Computed values

Calculations on cubic Cs$_{3}$PoF [Pm$\bar{3}$m, No. 221] with r2SCAN meta-GGA yield a calculated direct band gap of 2.298 eV.
With HSE06+D3(BJ), we obtain for monoclinic ZnN$_{6}$ [P2$_{1}$/c, No. 14] (+1.5% strain along the [010] axis, no transverse cell relaxation) a calculated direct band gap of 5.383 eV.
Calculations on hexagonal Ba$_{3}$RhC$_{3}$N$_{3}$ [P6$_{3}$/m, No. 176] (at a pressure of 8 GPa) with ωB97X yield a calculated direct band gap of 6.084 eV.
Calculations on ScO2 [C2/m] (+1.5% uniaxial strain along [100]) with HSE06 hybrid DFT yield a calculated direct band gap of 5.417 eV, an E$_{strained}$ − E$_{unstrained}$ of 1.864 meV/atom and a uniaxial tensile stress (negative in compression) of 3.827 GPa.
Calculations on CaCdC4N4S4 [C2] with DFT (PBEsol) yield a calculated direct band gap of 2.949 eV.
Calculations on hexagonal KBaSb [P6$_{3}$/mmc, No. 194] with HSE06 hybrid DFT yield a calculated direct band gap of 0.977 eV.
With DD-r²SCANH, we obtain for rhombohedral Ra$_{2}$LaSbO$_{6}$ [R$\bar{3}$, No. 148] (+1.5% strain along the [11$\bar{2}$0] axis, no transverse cell relaxation) a calculated direct band gap of 6.638 eV.
With DFT (PBEsol), we obtain for tetragonal ordered In$_{0.75}$Ga$_{0.25}$P [I$\bar{4}$2m, No. 121] a calculated direct band gap of 0.787 eV. In experiments on In0.75Ga0.25P (P63mc), the band gap is 1.6 eV (nanostructure, 10 K, photoluminescence assigned to band-to-band emission).